Simulation summary

[DFT-r2SCAN] NaZnInTe₃ [Cc, monoclinic]: formation energy with respect to competing phases = 24 meV per atom
[PET-OMAD-S (machine-learned potential)] CdHgS₂ [R3m, rhombohedral]: Voigt–Reuss–Hill shear modulus = 15.72 GPa, modulus of elasticity (Hill average) = 43.34 GPa, stiffness matrix element C11 = 86.43 GPa, stiffness matrix element C12 = 48.91 GPa, stiffness matrix element C13 = 43.12 GPa, stiffness matrix element C33 = 90.98 GPa
[r²SCAN+rVV10] CsIrO₄ [Ima2, orthorhombic]: heat of formation = -0.94 eV atom⁻¹
[DFT-PBEsol] cubic SrTiO₃ [Pm-3m, cubic], under 4.5 GPa pressure: ε∞ (isotropic average) = 6.318, direction-averaged n(0) = 2.514, birefringence (ne − no) = 0.000 [experimental value: SrTiO3 (Pm-3m) at ambient pressure: electronic permittivity 5.8 (powder, infrared reflectivity fit), refractive index 2.41 (visible light); SrTiO3 (phase not stated) at ambient pressure: size of the birefringence 0.001 (single crystal, 99% 18O-substituted, ferroelectric, approximate low-temperature maximum, zero field, rotating analyzer)]
[r²SCAN+U] Na₅Fe₄O₉ [Imm2, orthorhombic]: V/N = 13.9 Å^3/atom
[DFT-r2SCAN] CaThNi₄ [P6/mmm, hexagonal] (remark: the magnetic order is undecided): maximum atomic magnetic moment μ_max = 0.38 Bohr magnetons, saturation magnetisation μ_0M_s = 0.00 T, absolute spin polarisation at the Fermi level = 0.0 %, energetic preference for ferromagnetism over the lowest-lying alternative ordering = -3 meV per magnetic atom
[DFT-r2SCAN] Sr₄Ni₃O₉ [P-6, hexagonal]: maximum atomic magnetic moment μ_max = 1.58 Bohr magnetons, saturation magnetisation μ_0M_s = 0.00 T, energetic preference for ferromagnetism over the lowest-lying alternative ordering = -1.8 meV per magnetic atom
[a symmetry test for polarity (on r²SCAN's structure)] Ge₃F₈ [C2/m, monoclinic]: intrinsic coercive electric field Ec = 0.0 MV/cm
[r²SCAN+U+rVV10] szmikite (MnSO₄·H₂O): heat of formation = -1.60 eV atom⁻¹ [experimental value: formation enthalpy -328.5 kcal/mol for MnSO4(H2O) (single crystal, 298 K, solution calorimetry)]
[DFT-r2SCAN] tetragonal BiOBr: electronic dielectric constant = 6.04
[GW (G₀W₀@PBEsol)] rock-salt PbSe [Fm-3m], +2.4% uniaxial strain along [001]: theoretical energy gap = 0.64 eV [experimental value: unstrained PbSe (Fm-3m): band gap 0.27 eV (approximate)]
[DFT-PBEsol] La₂FeAlO₆ [R-3, rhombohedral], neutral Fe vacancy (V_Fe), cell size N_atoms = 40: mean outward relaxation of the nearest neighbours around the defect = 0.117 angstrom, max. displacement of host atoms = 0.253 angstrom
[DFT-r2SCAN] Re₂O₅ [I4/mmm, tetragonal], treated as non-magnetic: ρ_calc = 6.37 g cm⁻³, electronic DOS g(EF) = 0.597 per eV per atom [experimental value: Re2O5 (tetragonal): density 7 g/cm³]
[r²SCAN+rVV10] InBr [Cmcm, orthorhombic]: heat of formation = -0.74 eV atom⁻¹ [experimental value: formation enthalpy -175.3 kJ/mol (298 K)]
[a learned potential, at 300 K with vibrations, on a structure that the potential relaxed and DFT didn't] Pr2MgAu5Cd2 [R-3m]: mean atomic volume at T = 300 K from a machine-learned force field with lattice vibrations = 21.51 Å^3/atom
[DFT-PBEsol] half-Heusler TiNiGe [F-43m, cubic], under 3 GPa pressure: direction-averaged hole mass mh (harmonic mean) = 0.879 m_0
[r²SCAN+rVV10] KTaS₃ [Pnma, orthorhombic]: heat of formation = -1.32 eV atom⁻¹
[DFT-PBEsol] B2 IrAl [Pm-3m], at 2 GPa: mean carrier speed at the Fermi energy = 3.994 10⁵ m/s, ħω_p (directional average) = 4.358 eV, ⟨ρλ⟩ (orientational average) = 23.35 10⁻¹⁶ Ω m²
[r²SCAN+U] Mn5Fe2O8 [I-4m2]: ρ_calc = 4.24 g cm⁻³
[r²SCAN+rVV10] NaCuCO₃ [P2₁/m, monoclinic]: heat of formation = -1.46 eV atom⁻¹
[r²SCAN+rVV10] Pb₇O(BO₃)(CO₃)₃(OH)₃ [P6₃mc, hexagonal]: net magnetization = 0.00 μB/atom
[DFT-PBE] BaPS₃ [P2₁/c, monoclinic]: heat of formation = -1.20 eV atom⁻¹
[PBE+U] LiCrAsBr [P3m1, trigonal] (remark: doubtful: the moment doesn't fit the electron count, so bands are partly filled on this k-mesh): theoretical electronic gap between occupied and empty levels = 0.000 eV
[DFT (LDA)] BC8 Si(110) surface, H-capped slab of thickness 7.1 Å: E_vac − E_VBM = 4.83 eV